The first ionization energy of the samarium atom is 5.64 eV.

The first ionization energy of the krypton atom is 14.00 eV.

Uranium has a first ionization energy of 6.19 eV.

For antimony, the first ionization energy is 8.61 eV.

Yttrium has a first ionization energy of 6.22 eV.

The first ionization energy of calcium is 6.11 eV.